DFT results

We ran r²SCAN on LaPdAl [Pbcm] and found that its energy of formation is -0.80 eV/atom.
We ran r²SCAN on Sc$_{5}$Mg$_{2}$ [I4/mmm] and found that its energy of formation is 0.01 eV/atom.
We ran r²SCAN on CeNiCu [C2/m] and found that its energy of formation is -0.22 eV/atom.
We ran r²SCAN on Na$_{2}$GaF$_{5}$ [Cmcm] and found that its energy of formation is -2.98 eV/atom.
We ran r2SCAN+rVV10 on CaCoP [P4/nmm] and found that its energy of formation is -0.83 eV/atom.
We ran r²SCAN on NiCu$_{3}$ [Cmmm] and found that its energy of formation is 0.02 eV/atom.
When Fe$_{3}$Co$_{3}$Al$_{4}$Si$_{2}$ [Imm2] is calculated with GGA-PBEsol, the energy of formation is -0.59 eV/atom.
We ran r²SCAN on Ta6FeIn [Pm-3] and found that its energy of formation is 0.07 eV/atom.
When Na$_{3}$Tl$_{2}$Br$_{5}$ [C2/m] is calculated with HSE, the energy of formation is -1.42 eV/atom.
When BaSrSi [F-43m] is calculated with HSE, the energy of formation is -0.36 eV/atom.
When Pb3BiAuS5 [R3m] is calculated with rev-vdW-DF2, the energy of formation is -0.43 eV/atom.
When LiBeH$_{3}$ [C2] is calculated with r²SCAN, the energy of formation is -0.27 eV/atom.
Measurements on Ag2CrO4 (Pnma) find a formation enthalpy of -731.74 kJ/mol (298 K). We ran PBE0 on orthorhombic Ag$_{2}$CrO$_{4}$ and found that its energy of formation is -0.90 eV/atom.
When YAgSnTe3 [Imm2] is calculated with HSEsol, the energy of formation is -0.77 eV/atom.
When CaMg$_{2}$AsBi [P3m1] is calculated with LDA (remark: doubtful: it includes the strain energy of another functional's geometry), the energy of formation is -0.76 eV/atom.
When Ca$_{3}$ScAl$_{8}$ [P3m1] is calculated with r²SCAN, the energy of formation is -0.36 eV/atom.
In experiments on Fe3Al (Fm-3m), the formation enthalpy is -78 kJ/mol (assessed experimental data). We ran r2SCANh on D03 Fe$_{3}$Al and found that its energy of formation is -0.11 eV/atom.
When C$_{12}$H$_{16}$Cl$_{2}$N$_{4}$O$_{5}$ [P$\bar{1}$] is calculated with r2SCAN+rVV10, the energy of formation is -0.47 eV/atom.
We ran r2SCAN+rVV10 on Sr$_{6}$GaN [C2/m] and found that its energy of formation is -0.32 eV/atom.
We ran HSE on Ti$_{2}$ZnAl$_{3}$ [Cmmm] (remark: doubtful: it includes the strain energy of another functional's geometry) and found that its energy of formation is -0.44 eV/atom.
When CsC2N7O6 [P-1] is calculated with r²SCAN, the energy of formation is -0.09 eV/atom.
We ran PET-MAD-S 1.6 (machine-learned potential) on Ta$_{2}$PtAg$_{3}$ [R$\bar{3}$m] and found that its energy of formation is 0.35 eV/atom.
We ran r²SCAN on Cr3Si-type Ti$_{3}$Hg and found that its energy of formation is -0.14 eV/atom.
When MgRhCuZn [Pmmm] is calculated with AM05 (remark: doubtful: it includes the strain energy of another functional's geometry), the energy of formation is -0.29 eV/atom.
When V$_{5}$C$_{6}$ [Cmmm] is calculated with SOGGA (remark: doubtful: it includes the strain energy of another functional's geometry), the energy of formation is 0.13 eV/atom.
When V5Mn4Os [P4/mmm] is calculated with GGA-PBEsol, the energy of formation is -0.28 eV/atom.
We ran r²SCAN on KNiIO6 [P312] and found that its energy of formation is -0.86 eV/atom.
When Ta$_{3}$NbW$_{2}$Ag$_{2}$ [Pmm2] is calculated with GGA-PBEsol, the energy of formation is 0.17 eV/atom.
We ran GGA-PBEsol on BaCu$_{2}$Ga$_{5}$ [Immm] and found that its energy of formation is -0.31 eV/atom.
When LaIrSn2 [Immm] is calculated with r²SCAN, the energy of formation is -0.78 eV/atom.
When half-Heusler TaPtGa is calculated with RPA@r2SCAN, the energy of formation is -0.62 eV/atom.
We ran RPA@PBEsol on ScPt$_{2}$Pb [Fm$\bar{3}$m] (remark: doubtful: it includes the strain energy of another functional's geometry) and found that its energy of formation is -0.71 eV/atom.